At the r2SCAN shifted to the HSE06 gap level, silver chromium niobium sulfide (Ag2Cr3NbS8) (P2221) shows a refractive index in the long-wavelength limit of 3.57, an electronic contribution to the dielectric constant of 12.8, a refractive index n (λ = 589 nm) of 3.12, a Δn(λ → ∞) of 0.177, a birefringence (λ = 589 nm) of 0.119 and a direct absorption onset at α = 1 μm⁻¹ of 0.78 eV.
At the r2SCAN+U shifted to the HSE06 gap level, scandium titanium vanadium oxide (Sc2TiVO6) (R3) shows a refractive index in the long-wavelength limit of 2.41, an electronic contribution to the dielectric constant of 5.82, a refractive index n (λ = 589 nm) of 3.60, a Δn(λ → ∞) of 0.042, a birefringence (λ = 589 nm) of 0.384 and a direct absorption onset at α = 1 μm⁻¹ of 1.99 eV.
At the r2SCAN shifted to the HSE06 gap + SOC level, BiInSe3 (Cmc21) shows a refractive index in the long-wavelength limit of 3.43, an electronic contribution to the dielectric constant of 11.7, a refractive index n (λ = 589 nm) of 4.38, a Δn(λ → ∞) of 0.134, a birefringence (λ = 589 nm) of 0.549 and a direct absorption onset at α = 1 μm⁻¹ of 1.65 eV.
At the r2SCAN shifted to the HSE06 gap level, orthorhombic YF3 shows a refractive index in the long-wavelength limit of 1.56, an electronic contribution to the dielectric constant of 2.45, a refractive index n (λ = 589 nm) of 1.57, a Δn(λ → ∞) of 0.036, a birefringence (λ = 589 nm) of 0.036 and an Abbe no. of 100. Measurements on it find a refractive index of 1.46 (at 2500 nm) and an electronic permittivity of 2.289 (along a, 295 K, polarized infrared reflectance).
At the r2SCAN+rVV10 shifted to the HSE06 gap level, rubidium sodium copper sulfide (RbNa2CuS2) (I4/mmm) shows a refractive index in the long-wavelength limit of 1.86, an electronic contribution to the dielectric constant of 3.46, a refractive index n (λ = 589 nm) of 1.93, a Δn(λ → ∞) of 0.156, a birefringence (λ = 589 nm) of 0.178 and an Abbe no. of 18.
At the r2SCAN shifted to the HSE06 gap level, Ca2CuO2I (R-3m) shows a refractive index in the long-wavelength limit of 2.01, an electronic contribution to the dielectric constant of 4.05, a refractive index n (λ = 589 nm) of 2.09, a Δn(λ → ∞) of 0.046, a birefringence (λ = 589 nm) of 0.071 and an Abbe no. of 17.
According to r2SCAN shifted to the HSE06 gap, lead zirconium fluoride (Pb2ZrF8) (Pnma) has a refractive index in the long-wavelength limit of 1.76, an electronic contribution to the dielectric constant of 3.10, a refractive index n (λ = 589 nm) of 1.79, a Δn(λ → ∞) of 0.017, a birefringence (λ = 589 nm) of 0.018 and an Abbe no. of 48.
At the r2SCAN shifted to the HSE06 gap level, Sr5CaO6 (C2/m) shows a refractive index in the long-wavelength limit of 1.82, an electronic contribution to the dielectric constant of 3.33, a refractive index n (λ = 589 nm) of 1.86, a Δn(λ → ∞) of 0.001, a birefringence (λ = 589 nm) of 0.001 and an Abbe no. of 37.
At the r2SCAN+rVV10 shifted to the HSE06 gap level, C11H13Cl2N3O8 (P21) shows a refractive index in the long-wavelength limit of 1.70, an electronic contribution to the dielectric constant of 2.90, a refractive index n (λ = 589 nm) of 1.74, a Δn(λ → ∞) of 0.142, a birefringence (λ = 589 nm) of 0.157 and an Abbe no. of 26.
At the r2SCAN shifted to the HSE06 gap level, copper cobalt hafnium sulfide (CuCoHfS4) (Imma) shows a refractive index in the long-wavelength limit of 3.53, an electronic contribution to the dielectric constant of 12.4, a refractive index n (λ = 589 nm) of 3.77, a Δn(λ → ∞) of 0.244, a birefringence (λ = 589 nm) of 0.605 and a direct absorption onset at α = 1 μm⁻¹ of 1.19 eV.
At the r2SCAN shifted to the HSE06 gap level, LiYOSe (P4/nmm) shows a refractive index in the long-wavelength limit of 2.24, an electronic contribution to the dielectric constant of 5.02, a refractive index n (λ = 589 nm) of 2.33, a Δn(λ → ∞) of 0.099, a birefringence (λ = 589 nm) of 0.117 and an Abbe no. of 20.
At the r2SCAN+U shifted to the HSE06 gap level, LiTi3O6 (Cm) shows a refractive index in the long-wavelength limit of 2.33, an electronic contribution to the dielectric constant of 5.42, a refractive index n (λ = 589 nm) of 2.39, a Δn(λ → ∞) of 0.342, a birefringence (λ = 589 nm) of 0.445 and a direct absorption onset at α = 1 μm⁻¹ of 1.55 eV.
According to r2SCAN shifted to the HSE06 gap, sodium strontium tantalum oxide (NaSr3TaO6) (R-3c) has a refractive index in the long-wavelength limit of 1.88, an electronic contribution to the dielectric constant of 3.53, a refractive index n (λ = 589 nm) of 1.91, a Δn(λ → ∞) of 0.008, a birefringence (λ = 589 nm) of 0.008 and an Abbe no. of 37.
At the r2SCAN shifted to the HSE06 gap level, Ba3SnGe2O8 (P-3m1) shows a refractive index in the long-wavelength limit of 2.00, an electronic contribution to the dielectric constant of 4.00, a refractive index n (λ = 589 nm) of 2.07, a Δn(λ → ∞) of 0.065, a birefringence (λ = 589 nm) of 0.054 and an Abbe no. of 18.
According to r2SCAN shifted to the HSE06 gap, potassium ruthenium indium hydride (KRuInH6) (P312) has a refractive index in the long-wavelength limit of 2.03, an electronic contribution to the dielectric constant of 4.11, a refractive index n (λ = 589 nm) of 2.10, a Δn(λ → ∞) of 0.257, a birefringence (λ = 589 nm) of 0.312 and an Abbe no. of 18.
At the r2SCAN shifted to the HSE06 gap + SOC level, FrPb2F5 (I4/mmm) shows a refractive index in the long-wavelength limit of 1.85, an electronic contribution to the dielectric constant of 3.41, a refractive index n (λ = 589 nm) of 1.89, a Δn(λ → ∞) of 0.067, a birefringence (λ = 589 nm) of 0.080 and an Abbe no. of 24.